Computed values

At the r2SCAN meta-GGA level, Sc2SiTe (R-3m) shows a lattice constant a of 3.991 Å, a lattice constant c of 20.14 Å, a density of 4.402 g/cm³, a mean distance to the nearest neighbour of 2.790 Å and a mean distance from Te to its 6 nearest neighbours of 2.991 Å.
At the r2SCAN meta-GGA level, monoclinic ZrScGe2 (P2/c, no. 13) shows a unscreened plasma energy of free electrons of 2.16 eV, a least unscreened plasma energy over polarisations of 2.06 eV, a lowest plasmon of 16.98 eV, a sunlight absorbed by an opaque piece of 48 %, a daylight through a 10 nm film of 26 % and a width of hyperbolic range of 0.00 eV.
At the r2SCAN+D4 level, tetradymite-type Hf2PTe2 shows an exfoliation energy of 16.46 meV/Å².
At the r2SCAN+rVV10 level, C12H13ClO (Cc) shows an electron mass (at 3° from c) of 3.5 m_e, an electron mass (at 3° from the normal to the bc plane) of 9.3 m_e and an electron mass (along b) of 9.5 m_e.
According to r2SCAN meta-GGA, monoclinic TiAg2CaF8 (P2/m, no. 10) has a bulk over shear modulus of 2.23, a longitudinal sound speed of 3.22 km/s, a transverse sound speed of 1.71 km/s, a mean sound speed of 1.91 km/s, a Debye temperature of 230 K and a minimum lattice thermal conductivity of 0.60 W/(m K).
According to r2SCAN+SOC, orthorhombic Sc3CsF10 (Pmma, no. 51) has a valence spin splitting of 0.00 meV, a valence spin splitting coefficient α of 0.00 eV Å, a conduction spin splitting of 0.00 meV and a conduction spin splitting coefficient α of 0.00 eV Å.
At the HSE06 hybrid DFT level, monoclinic AgBF5 (C2/c, no. 15) shows a sizes of the largest moments within atomic spheres (Ag) of 0.59 μB.
At the r2SCAN meta-GGA level, tetragonal PtRu3La2Ge4 (P-4m2, no. 115) shows a states at Fermi level with spin-orbit coupling of 0.47 per eV per atom.
At the r2SCAN meta-GGA level, monoclinic FeMnS3 (P21/m, no. 11) shows an energy above hull of 122 meV/atom, a cohesive energy of 4.00 eV/atom and a density of 4.01 g/cm³.
At the HSE06 hybrid DFT level, the Va_N defect in monoclinic AlCa3N3 (P21/c, no. 14) (on the 4e position, fractional coordinates 0.34, 0.07, 0.68) shows a transition level above valence band (+3/+2) of 0.41 eV, a transition level below conduction band (+3/+2) of 3.23 eV, a transition level above valence band (+2/+1) of 1.20 eV, a transition level below conduction band (+2/+1) of 2.44 eV, a transition level above valence band (+1/0) of 3.24 eV and a transition level below conduction band (+1/0) of 0.40 eV.
According to TM, tetragonal V2LuYSe8 (I-4, no. 82) (+0.75% equibiaxial strain in (001)) has an energy relative to the unstrained cell of 0.915 meV/atom and a mean in-plane stress, positive in tension of 0.771 GPa.
At the r2SCAN+rVV10 level, the BaO-terminated BaZrO3(001)/Pt(001) interface shows a spacing of 2.45 Å.
At the r2SCAN meta-GGA level, monoclinic Cu8K3Se6 (C2/m, no. 12) shows an interband ε2 (3 eV) of 3.4 and an interband ε2 (5 eV) of 5.9.
At the r2SCAN+U ΔSCF, scaled to measurement level, triclinic Al3BaLiN4 (P-1, no. 2) shows an estimated energy of Ce³⁺'s lowest 4f-5d absorption of 2.33 eV.
According to HSE06 hybrid DFT, monoclinic AgBTe2 (C2/m, no. 12) has a density of states within about 0.2 eV of the Fermi level of 0.248 states/eV per atom.
At the GGA-PBEsol level, Ni substituting for Fe in Fe3Al2Ge (P63/mmc) (1 in 18) shows a substitution energy of -0.27 eV.
At the r2SCAN meta-GGA level, Pd9AuBi2 (P4/mmm) shows a bulk modulus of 152 GPa.
At the r2SCAN+rVV10 level, defect chalcopyrite CdGa2Se4 (I-4) shows an electrons per atom (filled shells, Cd 4d) of 10, a band centre from the valence band top (filled shells, Cd 4d) of -7.84 eV, an electrons per atom (filled shells, Ga 4s) of 1.0, a band centre from the valence band top (filled shells, Ga 4s) of -6.94 eV, an electrons per atom (filled shells, Ga 4p) of 1.8 and an electrons per atom (filled shells, Se 4p) of 4.6.
At the GW (G0W0 from r2SCAN) level, orthorhombic MgCu2SiSe2S2 (Fmm2, no. 42) shows a quasiparticle weight at valence top of 0.71 and a quasiparticle weight at conduction bottom of 0.79.
At the r2SCAN+rVV10 level, cubic TcRb2Br6 (Fm-3m, no. 225) shows a mean field temperature of 25 K, a Curie Weiss temperature of -74 K, a magnon bandwidth of 8.5 meV and a fastest magnon speed of 6.7 km/s.
At the anisotropic Eliashberg theory in r2SCAN level, hexagonal Cu2GeSb (P-6m2, no. 187) shows a superconducting temperature by anisotropic Eliashberg theory in r2SCAN of 1.8 K.
At the r2SCAN shifted to the HSE06 gap level, triclinic TaK2F8 (P-1, no. 2) shows a refractive index at 589 nm (at 18° from b) of 1.37, a refractive index at 589 nm (at 54° from a) of 1.38 and a refractive index at 589 nm (at 37° from c) of 1.50.
According to EAM (force field), tetragonal Pd2Ta5 (I4/mmm, no. 139) (+1.6% equibiaxial strain in (001)) has a lowest optical phonon at the zone centre (negative if imaginary) of 60.32 cm⁻¹.
At the Boltzmann equation in r2SCAN+rVV10 level, rhombohedral InCd6Sb4I3 (R3, no. 146) (temperature: 300, grain: 50) shows a mean lattice thermal conductivity at 300 K by the Boltzmann equation in r2SCAN of 0.63 W/(m K), a lattice thermal conductivity in its worst direction at 300 K by the Boltzmann equation in r2SCAN of 0.60 W/(m K), a ratio of the best direction's lattice thermal conductivity to the worst's at 300 K by the Boltzmann equation in r2SCAN of 1.07, a mean width of the phonons, as a share of their frequency, at 300 K by the Boltzmann equation in r2SCAN of 6.08 %, a share of the lattice thermal conductivity that is tunnelling between modes at 300 K by the Boltzmann equation in r2SCAN of 23.48 % and a mean lattice thermal conductivity in grains of 50 nm at 300 K by the Boltzmann equation in r2SCAN of 0.410 W/(m K).
According to HSE06 hybrid DFT, monoclinic ErSmNCl3 (C2/m, no. 12) (remark: 4f levels left out) has a theoretical band gap of 3.10 eV.
At the r2SCAN meta-GGA level, orthorhombic MoTaB4 (Immm, no. 71) shows a theoretical band gap with spin-orbit coupling of 0.00 eV.
At the r2SCAN with HSE06 band edges level, the Va_Se defect in orthorhombic Ag3PSe4 (Pmn21, no. 31) (lattice site 2a (0 0.06 0.57), growth environment most favourable for its incorporation) (remark: further charges may be stable) shows a formation energy with Fermi level in mid gap of 1.15 eV.
At the r2SCAN meta-GGA level, a (0 0 1)-oriented orthorhombic AgSr surface (Pnma, no. 62) (terminated by half a layer of AgSr over AgSr) shows an outer atoms move out from slab middle (Sr) of -0.07 Å and an outer atoms move out from slab middle (Ag) of -0.31 Å.
According to r2SCAN+rVV10 shifted to the HSE06 gap, monoclinic PuRb3Br6 (P21/c, no. 14) has an onset of direct absorption at 1 per μm of 5.50 eV, a theoretical onset above band gap of 1.89 eV, an onset of direct absorption at 10 per μm of 6.16 eV, a direct absorption at 589 nm of 0.00 per μm and an efficiency of an ideal solar cell 0.5 μm thick by direct absorption of 0.0 %.
According to r2SCAN meta-GGA, hexagonal Hf3C2Sb (P63/mmc, no. 194) has an elastic constant (C11) of 274 GPa, an elastic constant (C12) of 128 GPa, an elastic constant (C13) of 114 GPa, an elastic constant (C33) of 307 GPa and an elastic constant (C44) of 119 GPa.
At the r2SCAN meta-GGA level, tetragonal Zn3RuZr4 (P4/mmm, no. 123) shows a mean Bader charge (Zr) of 1.25 e, a mean Bader charge (Ru) of -1.71 e and a mean Bader charge (Zn) of -1.09 e.
At the r2SCAN+rVV10 level, triclinic Na2Ni(CN)4·3H2O (P-1, no. 2) shows a volume of 11.5 Å³/atom. Experimentally, it has a volume of 12.35 Å³/atom (295 K, diffraction).